Computed values

At the DFT (LDA) level, α-cristobalite SiO2 (space group P41212) (at 1.5 GPa) shows a theoretical band gap of 5.74 eV. In experiments on SiO2 (phase not stated) at ambient pressure, the band gap is 9.0 eV (indirect).

At the GW (G0W0 from PBE) level, monoclinic Ga3PAsSb (space group Cm) shows a theoretical band gap of 0.85 eV.

At the PBE+D3 level, cubic GaSb (+1.2% biaxial strain in the (001) plane) shows a theoretical band gap of 0.00 eV. Measurements on unstrained GaSb (zincblende, F-43m) find a band gap of 0.7 eV (300 K).

According to r2SCAN+D3(BJ), MgO (space group Fm-3m) has a theoretical band gap of 5.88 eV. Experimentally, MgO (Fm-3m) has a band gap of 7.7 eV (direct, optical).

According to DFT-r2SCAN, orthorhombic PrMgPdZn3 (space group Amm2) (remark: 4f levels left out) has a theoretical band gap of 0.00 eV.

According to r2SCAN+rVV10, NiAs2O6 (space group P-31m) has a theoretical band gap of 2.92 eV.

At the HSEsol level, vacancy-ordered double perovskite Cs2TeI6 shows a theoretical band gap of 1.96 eV. In experiments on it, the optical gap is 1.59 eV (approximate, UV-visible diffuse reflectance).

According to HSE06+D3(BJ), wurtzite InN (space group P63mc) has a theoretical band gap of 0.76 eV. As measured, it has a band gap of 0.69 eV (wurtzite, 298 K).

According to r2SCAN+rVV10, Li2SiP2 (space group I-42d) has a theoretical band gap of 1.99 eV.

At the DD-r2SCANH with spin-orbit coupling level, tetragonal Sr3BN3 (space group P4/mmm) shows a theoretical band gap of 1.85 eV.

According to DFT-PBEsol, tetragonal Na2PtH4 (space group I4/mmm) (+1% biaxial strain in the (001) plane) has a theoretical band gap of 2.10 eV.

According to DFT-HSE06, Janus SnSeS has a theoretical band gap of 1.62 eV. In the lab, SnSeS (alloy, P-3m1) shows a band gap of 1.59 eV (nanostructure, diffuse reflectance).